First-principles data

Mg4Ag4BiSb3 (P-43m); PET-OMAD-S (machine-learned potential); mean linear thermal expansion coefficient at 300 K: 20.24 10⁻⁶/K; mean Grüneisen parameter at 300 K: 2.095; heat capacity at constant pressure at 300 K: 300.1 J/(mol K); entropy at 298.15 K: 496.7 J/(mol K)
BaSrMo2O8 (#82); PBEsol; mean electronic relative permittivity: 3.715; mean linear thermal expansion coefficient at 300 K: 12.97 10⁻⁶/K; mean Grüneisen parameter at 300 K: 1.243; heat capacity at constant pressure at 300 K: 235.3 J/(mol K); entropy at 298.15 K: 288.6 J/(mol K); long-wavelength refractive index (mean over directions): 1.927
marcasite RuP2; LDA; lowest optical phonon at the zone centre (negative if imaginary): 194.0 cm⁻¹; mean linear thermal expansion coefficient at 300 K: 4.597 10⁻⁶/K; mean Grüneisen parameter at 300 K: 1.212; heat capacity at constant pressure at 300 K: 61.83 J/(mol K); entropy at 298.15 K: 56.55 J/(mol K)
clausthalite (PbSe), under 4 GPa pressure; PBEsol; mean linear thermal expansion coefficient at 300 K: 11.48 10⁻⁶/K; mean Grüneisen parameter at 300 K: 1.614; heat capacity at constant pressure at 300 K: 49.70 J/(mol K); entropy at 298.15 K: 94.50 J/(mol K); vs lab value: PbSe (Fm-3m) at ambient pressure: linear thermal expansion coefficient 19.4 10⁻⁶/K (295 K), heat capacity 50.2 J/(mol K); PbSe (NaCl type, Fm-3m) at ambient pressure: Grüneisen parameter 1.65; PbSe (clausthalite, Fm-3m) at ambient pressure: standard entropy 102.5 J/(mol K) (298.15 K)
LiBaAs (#194); PET-OMAD-S (machine-learned potential); lowest optical phonon at the zone centre (negative if imaginary): 61.91 cm⁻¹; mean linear thermal expansion coefficient at 300 K: 15.74 10⁻⁶/K; thermal expansion coefficient across the c axis at 300 K: 19.87 10⁻⁶/K; thermal expansion coefficient along the c axis at 300 K: 7.485 10⁻⁶/K; mean Grüneisen parameter at 300 K: 1.141; heat capacity at constant pressure at 300 K: 70.92 J/(mol K)
blue gold (AuIn2), under 4 GPa pressure; PBE; lowest optical phonon at the zone centre (negative if imaginary): 121.8 cm⁻¹; mean linear thermal expansion coefficient at 300 K: 14.88 10⁻⁶/K; mean Grüneisen parameter at 300 K: 1.960; heat capacity at constant pressure at 300 K: 75.90 J/(mol K); entropy at 298.15 K: 138.90 J/(mol K)
YScSb2 (P4/mmm); PET-OMAD-S (machine-learned potential); mean linear thermal expansion coefficient at 300 K: 12.98 10⁻⁶/K; mean Grüneisen parameter at 300 K: 1.704; heat capacity at constant pressure at 300 K: 97.92 J/(mol K); entropy at 298.15 K: 153.08 J/(mol K)
Cu (Fm-3m); PBEsol; mean linear thermal expansion coefficient at 300 K: 14.16 10⁻⁶/K; mean Grüneisen parameter at 300 K: 2.037; heat capacity at constant pressure at 300 K: 24.24 J/(mol K); entropy at 298.15 K: 31.25 J/(mol K); vs lab value: linear thermal expansion coefficient 16.7 10⁻⁶/K (293 K, selected literature value), Grüneisen parameter 2 (295 K, from tabulated expansion), heat capacity 24.5 J/(mol K) (300 K), standard entropy 33.15 J/(mol K) (native copper, 298 K)
ordered Al0.75In0.25Sb (#215); PET-OMAD-S (machine-learned potential); mean linear thermal expansion coefficient at 300 K: 8.370 10⁻⁶/K; mean Grüneisen parameter at 300 K: 0.957; heat capacity at constant pressure at 300 K: 46.64 J/(mol K); entropy at 298.15 K: 71.38 J/(mol K)
epsilon-ZrH2; PBE; lowest optical phonon at the zone centre (negative if imaginary): 1017 cm⁻¹; mean linear thermal expansion coefficient at 300 K: 5.853 10⁻⁶/K; mean Grüneisen parameter at 300 K: 1.257; heat capacity at constant pressure at 300 K: 30.48 J/(mol K); entropy at 298.15 K: 34.77 J/(mol K); vs lab value: linear thermal expansion coefficient 9.3 10⁻⁶/K (polycrystal, 297 to 573 K, X-ray diffraction), heat capacity 31 J/(mol K) (single crystal, 298 K), standard entropy 35 J/(mol K) (single crystal, 298 K)
orthorhombic YbPdSn; PBEsol, quasi-harmonic to first order, at constant pressure, with the electrons' part, if any; heat capacity at constant pressure at 300 K by PBEsol: 77.1 J/(mol K)
BaHgO2 (#166); PBEsol; entropy at 298.15 K: 140.28 J/(mol K)
NaCa3SbO6 (#167); PBEsol, quasi-harmonic to first order, at constant pressure, with the electrons' part, if any; heat capacity at constant pressure at 300 K by PBEsol: 228 J/(mol K)
Zr2VB6 (#166); PBEsol; mean linear thermal expansion coefficient at 300 K: 5.281 10⁻⁶/K; mean Grüneisen parameter at 300 K: 1.429; heat capacity at constant pressure at 300 K: 144.90 J/(mol K); entropy at 298.15 K: 107.28 J/(mol K)
alpha-LiGaO2 (R-3m); r2SCAN, harmonic; ratio of the lowest phonon gap's upper edge to its lower (1 if there is no gap) by r2SCAN: 1; zero-point energy by r2SCAN: 68.9 meV per atom; vibrational entropy at 298 K by r2SCAN: 64.8 J/(mol K); harmonic heat capacity at 298 K by r2SCAN: 75.6 J/(mol K)
ordered W0.5Mo0.5Si2 (#123); PET-OMAD-S (machine-learned potential); entropy at 298.15 K: 63.72 J/(mol K)